Computed values

Formula	Symmetry	Case	Theory	Result	lab value
antiperovskite Fe3RhN	-	(110) surface, terminated by a half-occupied layer of Fe over FeRhN	r²SCAN	workfunction 4.25 eV	-
magnesium metasilicate	P2_1/c	(100) in-plane biaxial strain of +3%	PBEsol	minimum optical phonon frequency ω_min at the Γ point (imaginary modes negative) 66.40 1/cm	-
PdCr(NH3)4O4	I41/amd	-	r2SCAN+rVV10	electron effective mass m* 12.00 mₑ	-
Hf2SnB	P6_3/mmc	-	r²SCAN	B-site Vzz 0.19 ×10²¹ V/m²; ηQ(B) 0.00; magnitude of e²qQ/h at the B site 0.182 MHz; highest zero-field quadrupole resonance frequency of the B nuclei 0.091 MHz	-
ordered Rb1.5K0.5TlCl3	C2/m	-	r2SCAN+rVV10	computed minimum direct energy gap 4.29 eV; computed fundamental gap including spin–orbit effects 4.07 eV	-
SrLa2Mg	P4mm	-	r²SCAN	CIE L* 84; CIE a* 0.00; yellowness (b*) 2; metric chroma C*ab 2	-
C4H9NOS2	P-1	-	r2SCAN+rVV10	hole mass 17° off [111] 2.4 mₑ; hole mass 20° off [1−10] 5.1 mₑ; hole mass 21° off [10−1] 12 mₑ	-
CaIrGaSn	Cmc2_1	pressure: 2 GPa	r²SCAN	volume per atom 20.1 Å^3/atom	-
NaMg2NpO6	R3	237Np Mössbauer spectrum	r²SCAN	Np isomer shift relative to NpAl2 -84 mm/s; Np Mössbauer quadrupole coupling constant e²qQ 27.88 mm/s; Np-site Vzz 14.2 ×10²¹ V/m²; ηQ(Np) 0.00	-
ordered Mg0.5Cd0.5Te0.75Se0.25	C2	-	r²SCAN	volume per atom 32.6 Å^3/atom	-
defect chalcopyrite cadmium aluminum selenide	-	-	HSE06	computed minimum direct energy gap 3.14 eV	band gap = 3.08 eV (13 K, optical energy gap)
CuAuSe4	P2/c	-	r²SCAN	mean net atomic charge of Cu from Bader analysis 0.45 e; mean net atomic charge of Au from Bader analysis 0.15 e; mean net atomic charge of Se from Bader analysis -0.15 e	-